Computed values

AlB2-type ZrB₂ [P6/mmm] (-2.4% equibiaxial strain in (112̄0)) was studied in r2SCAN, where its phonon-limited resistivity at 300 K equals 5 μΩ cm. In the lab, unstrained ZrB2 (hexagonal, P6/mmm) shows a resistivity of 9.2 μΩ cm.
Within r2SCAN, TiV₄B₄P₃ [P6̄m2] is found to have a phonon-limited resistivity at 300 K of 22 μΩ cm.
Li₅Sb [P6/mmm] was studied in r2SCAN, where its phonon-limited resistivity at 300 K equals 23 μΩ cm.
Within PBEsol, MgAu [Pm3̄m] (in the MgPd lattice) is found to have a phonon-limited resistivity at 300 K of 4 μΩ cm.
Within PBEsol, VRe [Pm-3m] is found to have a phonon-limited resistivity at 300 K of 9 μΩ cm.
Within PBEsol, SrGa₄ [I4/mmm] is found to have a phonon-limited resistivity at 300 K of 18 μΩ cm.
Within r2SCAN, Rb₄Au₇Sn₂ [R3̄m] is found to have a phonon-limited resistivity at 300 K of 88 μΩ cm.
rocksalt SnAs [Fm3̄m] (under uniaxial strain of +2% in the [001] direction) was studied in PBEsol, where its phonon-limited resistivity at 300 K equals 9 μΩ cm. When unstrained SnAs (Fm-3m) is measured, the resistivity is 50 μΩ cm (298 K).
Within PBEsol, Ir₂BeGa [Fm3̄m] is found to have a phonon-limited resistivity at 300 K of 3 μΩ cm.
rock-salt LaS [Fm-3m] (+3% biaxial strain in the (001) plane) was studied in r2SCAN, where its phonon-limited resistivity at 300 K equals 22 μΩ cm. Experiment gives unstrained LaS (cubic, Fm-3m) a resistivity of 25 μΩ cm.
Within r2SCAN, fluorite-type PtGa2 [Fm-3m] is found to have a phonon-limited resistivity at 300 K of 11 μΩ cm. Measurements on it find a resistivity of 19.05 μΩ cm (single crystal, 293 K, four-probe).
CsCl-type YRh was studied in PBEsol, where its phonon-limited resistivity at 300 K equals 7 μΩ cm.